Computed values

Q: What does r2SCAN+rVV10 shifted to the HSE06 gap give for C14H4N2O8Zn2 (space group P42/mnm)?
A: The long-wavelength refractive index is 1.57, the high-frequency dielectric constant ε∞ is 2.46, the index of refraction at 589 nm is 1.60, the Δn (long-wavelength limit) is 0.221, the Δn(589 nm) is 0.252 and the Vd is 21.

Task: estimate the r²SCAN result for SbB7O12 (space group P-1).
Answer: formation enthalpy -2.38 eV atom⁻¹

Task: estimate the PBEsol+U result for InGaV2O8 (space group C2/m).
Answer: polycrystalline shear wave velocity 3.288 km s⁻¹ and ΘD (elastic) 469.4 K

Q: What does r²SCAN give for MgZrCoNi (space group F-43m)?
A: The Re(ε) at 633 nm is -0.04 and the imaginary part of the dielectric function at 633 nm is 22.

Q: What does r²SCAN give for DyCoGe (space group Pnma)?
A: The electronic DOS at the Fermi energy is 0.45 per eV per atom.

Task: estimate the GGA-PBEsol result for Li2BaS2 (space group P-3m1).
Answer: lowest Γ-point phonon frequency excluding acoustic modes (imaginary reported as negative) 128.9 1/cm, Tr(κL)/3 at 300 K 3.586 W m-1 K-1, phonon thermal conductivity perpendicular to the c-axis at 300 K 3.272 W m-1 K-1, c-axis component of the lattice thermal conductivity tensor at 300 K 4.213 W m-1 K-1 and orientation-averaged phonon thermal conductivity at 300 K for isotopically pure material 3.609 W m-1 K-1

Task: estimate the r²SCAN result for Y2Fe2Rh2IrB4 (space group Fmmm).
Answer: ρλ along the worst axis 36.1 ×10⁻¹⁶ Ω m²

Q: What does GGA-PBEsol give for La3ScAs4Te4 (space group Pm)?
A: The alloy formation enthalpy from the Pnma parent compounds ScAsTe and LaAsTe is 18.51 meV/atom.

Task: estimate the r²SCAN result for Mn4Al3 (space group C2/m).
Answer: stiffness coefficient c44 74.1 GPa, stiffness coefficient c55 54.8 GPa, stiffness coefficient c66 105 GPa, stiffness coefficient c15 18.3 GPa, stiffness coefficient c25 -10.4 GPa and stiffness coefficient c35 -8.7 GPa

Q: What does r²SCAN give for Na5NiO2S (space group P4/mmm)?
A: The highest spin moment in any atom-centred sphere is 0.84 μB.

Task: estimate the r2SCAN+rVV10 result for C7H9ClN4O4S (space group P-1).
Answer: 2p orbital population per N atom (occupied states) 3.5, mean energy of the filled nitrogen 2p states measured from the valence band edge -6.11 eV, 3p orbital population per S atom (occupied states) 4.4, mean energy of the filled sulfur 3p states measured from the valence band edge -1.03 eV, 3p orbital population per Cl atom (occupied states) 1.4 and mean energy of the filled chlorine 3p states measured from the valence band edge -8.21 eV

Task: estimate the r²SCAN result for Ti6Nb2CN7 (space group Imm2).
Answer: formation enthalpy -1.65 eV atom⁻¹

Task: estimate the r²SCAN result for Rh2SnAs (space group P2_1/c).
Answer: ρλ along the worst axis 86.0 ×10⁻¹⁶ Ω m²

Task: estimate the HSE result for BaScF5 (space group P4/mmm) (cell parameters taken from BaYF5).
Answer: theoretical smallest valence-to-conduction band gap at the same k-point 6.778 eV

Task: estimate the r²SCAN result for FrRbAg2Te2 (space group P-3m1) (remark: without LO-TO splitting).
Answer: highest-frequency Γ mode without LO–TO splitting 128 1/cm

Task: estimate the SG4 result for Sn3SSeTe (space group Imm2).
Answer: formation enthalpy -0.37 eV atom⁻¹

Q: What does HSE give for La2ThRe2N6 (space group I4/mmm)?
A: The theoretical band gap including spin-orbit coupling is 0.00 eV.

Q: What does r2SCAN+U give for Li4NiWO6 (space group C2)?
A: The absolute value of the spin moment μS at the Ni site (SOC included) is 1.67 μB and the total spin moment (SOC included) is 2.00 μB per formula unit.

Task: estimate the OFR2 result for HfPd2In (space group Fm-3m).
Answer: mean atomic volume 17.2 Å³/atom

Task: estimate the r²SCAN result for Sr2Pt3CuZn4 (space group P-4m2).
Answer: magnitude of CQ(Cu) 25.8 MHz and highest ν_NQR(Cu) 12.9 MHz

Q: What does r2SCAN+rVV10 give for P4/mmm Ba2Nb5O9(001) on F-43m HfPdSn(100)?
A: The shortest nearest-neighbour distance across the interface is 2.12 Å and the interface dipole potential is -1.52 eV.

Task: estimate the r²SCAN result for SrYGa3O7 (space group Cmm2).
Answer: principal component of the electric field gradient at the strontium site -8.89 ×10²¹ V/m², Sr-site field-gradient asymmetry parameter 0.65, magnitude of CQ(Sr) 65.5 MHz, highest ν_NQR(Sr) 10.5 MHz, principal component of the electric field gradient at the yttrium site -12.7 ×10²¹ V/m² and Y-site field-gradient asymmetry parameter 0.25

Task: estimate the r²SCAN result for a (001)-oriented surface of Sr8RhSi2O14 (space group C2) (SrO-terminated, with O beneath).
Answer: γ_avg 1.35 J/m2, depth of empty surface states below the conduction band minimum 0.34 eV and mean direction-averaged surface stress (tensile positive) 0.0 N/m

Task: estimate the MEAM (force field) result for aluminum nitride (space group R3m) (at 7.5 GPa).
Answer: mean atomic volume 10.1 Å³/atom
As measured, AlN (P63mc) at ambient pressure has a volume of 10.43 Å³/atom (diffraction).